Simulation summary

Formula & Symmetry & System & Functional & Remark & Result & measured \\
\hline
Ba2B7O8N3 & C2 & - & r2SCAN & - & shear modulus μ 34 GPa; elastic modulus (E) 89 GPa & - \\
Tl₂O & - & 2D sheet, parallel bilayer, Tl-on-Tl stacking & PBEsol & - & binding energy per unit area between the two layers 0.059 J/m² & - \\
Si₅N₂Te₂Cl₁₀ & P1, no. 1 & - & r2SCAN+D4 & - & total magnetic moment per atom 0.00 μ_B/atom & - \\
Hf₂ZrCN₂ & P3m1, no. 156 & - & r2SCAN+SOC & - & heat of formation -1.68 eV/atom & - \\
Zr3CdC & Pm-3m & - & phonons alone in PBEsol, at 300 K & - & electron mean free path at 300 K 4.9 nm & - \\
TaNbS & P4/nmm, no. 129 & - & r2SCAN & - & volumetric mass density 9.79 g/cm3; energy above the lowest-energy combination of other phases 1 meV per atom; E_coh per atom 6.55 eV/atom; total density of states (TDOS) at E_F 0.64 per eV per atom & - \\
WCoB & Pnma, no. 62 & - & r2SCAN+rVV10 & - & heat of formation -0.39 eV/atom & - \\
Cs₃RbPd₂C₄ & Cm, no. 8 & - & PBEsol & - & bulk modulus B_0 33 GPa & - \\
chalcopyrite LiGaSe₂ & - & - & HSE06+D3 & - & V/N 22.1 Å3/atom & LiGaSe2 (Pna21): volume = 22.98 Å³/atom (diffraction) \\
NiAs-type PdTe & - & - & PBEsol & doubtful & free-carrier plasma energy in the ab plane 5.441 eV & - \\
cubic CdSe & F-43m, no. 216 & - & revPBE+D3(BJ) & - & heat of formation -0.51 eV/atom & CdSe (P63mc): formation enthalpy = -144.8 kJ/mol \\
HgIr2O6 & C2/m & - & r2SCAN & - & heat of formation -0.66 eV/atom & - \\
Pt₂B & P-3m1, no. 164 & - & PBE & - & heat of formation -0.16 eV/atom & - \\
Cu₃NbS₄ & I222, no. 23 & - & r2SCAN+rVV10 & - & V/N 18.9 Å3/atom & Cu3NbS4 (P-43m): volume = 20.80 Å³/atom (294 K, diffraction) \\
wurtzite BeO & P6₃mc, no. 186 & (0001) in-plane biaxial strain of -1.5% & r2SCAN & - & calculated smallest direct gap 8.766 eV & unstrained BeO (P63mc): band gap = 10.6 eV \\
RbB(OH)₄ & I-4, no. 82 & - & r2SCAN+rVV10 & - & volumetric mass density 2.72 g/cm3; energy above the lowest-energy combination of other phases 10 meV per atom; E_coh per atom 4.45 eV/atom & - \\
MnCoIrSi & F-43m, no. 216 & double counting: fixed, kelvin: 600 & PBEsol+DMFT at 600 K with a fixed double counting, paramagnetic & - & calculated paramagnetic-phase band gap from dynamical mean-field theory 0.0 eV; largest screened local moment along one axis from paramagnetic DMFT 3.5 Bohr magnetons; largest single-axis instantaneous local moment from dynamical mean-field theory 3.68 Bohr magnetons & - \\
Y2Te3 & Pnma & - & r2SCAN+rVV10 & - & heat of formation -1.64 eV/atom & - \\
CoWN2 & R3m & - & r2SCAN & - & volumetric mass density 11.64 g/cm3; energy above the lowest-energy combination of other phases 52 meV per atom; E_coh per atom 5.87 eV/atom & - \\
LiMnNiSi & P4/nmm & - & r2SCAN & - & volumetric mass density 5.08 g/cm3; energy above the lowest-energy combination of other phases 149 meV per atom; E_coh per atom 3.80 eV/atom; total density of states (TDOS) at E_F 0.31 per eV per atom & - \\
zircon-type ZrSiO₄ & - & - & r2SCAN & - & heat of formation -3.44 eV/atom & formation enthalpy = -2033.4 kJ/mol (zircon, 298 K) \\
Zn₂NiGeO₅ & Cm, no. 8 & - & r2SCAN & the magnetic order is undecided & total magnetic moment per atom 0.22 μ_B/atom & - \\
Ag2CrO2 & P-3m1 & - & PBEsol+DMFT at 600 K, paramagnetic & - & DMFT mass enhancement 2.2; Sommerfeld coefficient γ per formula unit from DMFT 33.4 mJ/(mol K²); largest single-axis instantaneous local moment from dynamical mean-field theory 3.04 Bohr magnetons; largest screened local moment along one axis from paramagnetic DMFT 2.9 Bohr magnetons; calculated paramagnetic-phase band gap from dynamical mean-field theory 0.0 eV & - \\
HgPt2Se3 & P-3m1 & - & r2SCAN & - & heat of formation -0.43 eV/atom & - \\